{"compound": "hexagonal CW", "system": "uniaxial strain ε = -1.2% along [1-100]", "method": "HSE", "atomic volume [Å³/atom]": 10.2, "lab value": "unstrained CW (P-6m2): volume = 10.38 Å³/atom (diffraction)"}
{"compound": "Ca6OTl2", "space_group": "Fm-3m", "method": "r2SCAN+D3(BJ)-ATM", "atomic volume [Å³/atom]": 26.7}